DFT results

When SrAcVO₄ (space group I4mm) is calculated with r²SCAN+U shifted to the HSE06 gap, the n_⊥c (λ = 589 nm) is 2.12 and the c-axis refractive index at 589 nm is 2.06. When SmErIn₂Se₄ (space group P2/m) is calculated with r²SCAN+rVV10 shifted to the HSE06 gap, the index of refraction along b at a wavelength of 589 nm is 3.23, the refractive index along the a axis at 589 nm is 3.25 and the n(589 nm, E ⊥ ab) is 3.60. When Ba2PdH6 (space group Cmce) is calculated with r²SCAN shifted to the HSE06 gap, the refractive index along the a axis at 589 nm is 2.26, the index of refraction along b at a wavelength of 589 nm is 2.89 and the c-axis refractive index at 589 nm is 2.89. When K3Tl3ZnF8 (space group R-3m) is calculated with r²SCAN shifted to the HSE06 gap, the n_⊥c (λ = 589 nm) is 1.72 and the c-axis refractive index at 589 nm is 1.68. We ran r²SCAN shifted to the HSE06 gap on Ba₃CdPtO₆ (space group R-3c) and found that its n_⊥c (λ = 589 nm) is 2.15 and its c-axis refractive index at 589 nm is 2.27. We ran r²SCAN shifted to the HSE06 gap on NaLi₂AuO₂ (space group Pnnm) and found that its refractive index along the a axis at 589 nm is 2.07, its index of refraction along b at a wavelength of 589 nm is 2.13 and its c-axis refractive index at 589 nm is 2.25. When Na₂NiPtO₄ (space group P2/m) is calculated with r²SCAN+U shifted to the HSE06 gap, the RI at 589 nm (30° from the c axis) is 2.05, the index of refraction along b at a wavelength of 589 nm is 2.28 and the index of refraction at 11° to the a-axis for a wavelength of 589 nm is 2.30. When MnVBr4 (space group P2/m) is calculated with r²SCAN+U+rVV10 shifted to the HSE06 gap, the c-axis refractive index at 589 nm is 1.96, the 589 nm refractive index along an indicatrix axis inclined at 11° to b is 2.03 and the index of refraction at 11° to the a-axis for a wavelength of 589 nm is 2.03. We ran r²SCAN shifted to the HSE06 gap on Cs₄CuGe₂O₇ (space group P-1) and found that its 589 nm refractive index along an indicatrix axis inclined at 32° to b is 1.64, its index of refraction at 24° to the a-axis for a wavelength of 589 nm is 1.65 and its RI at 589 nm (46° from the c axis) is 1.71. When SrSbS₂I (space group P2₁/m) is calculated with r²SCAN+rVV10 shifted to the HSE06 gap, the principal refractive index at 589 nm (axis close to the bc-plane normal) is 2.29, the RI at 589 nm (5° from the c axis) is 2.50 and the index of refraction along b at a wavelength of 589 nm is 3.07. We ran r²SCAN shifted to the HSE06 gap on Cu2MgO4 (space group I41/amd) and found that its n_⊥c (λ = 589 nm) is 2.63 and its c-axis refractive index at 589 nm is 1.82. When Ba₃BiRuIrO₉ (space group Cc) is calculated with r²SCAN shifted to the HSE06 gap, the index of refraction at 40° to the a-axis for a wavelength of 589 nm is 1.91, the 589 nm refractive index along an indicatrix axis inclined at 9° to b is 2.07 and the RI at 589 nm (37° from the c axis) is 2.18. We ran r²SCAN+U shifted to the HSE06 gap on FeNbO₄ (space group I-4m2) and found that its n_⊥c (λ = 589 nm) is 2.37 and its c-axis refractive index at 589 nm is 2.34. When FeCrTeO6 (space group P42nm) is calculated with r²SCAN+U shifted to the HSE06 gap, the n_⊥c (λ = 589 nm) is 2.18 and the c-axis refractive index at 589 nm is 2.33. When Rb₂BiScTe₄ (space group P2/m) is calculated with r²SCAN+rVV10 shifted to the HSE06 gap, the refractive index at 589 nm for light polarized nearly perpendicular to the ab plane is 3.04, the index of refraction along b at a wavelength of 589 nm is 4.18 and the index of refraction at 3° to the a-axis for a wavelength of 589 nm is 4.29. When rhombohedral LaAlO₃ is calculated with r²SCAN shifted to the HSE06 gap, the n_⊥c (λ = 589 nm) is 2.06 and the c-axis refractive index at 589 nm is 2.05. As measured, LaAlO3 (R-3c) has a refractive index of 2 (at 1240 nm, spectroscopic ellipsometry).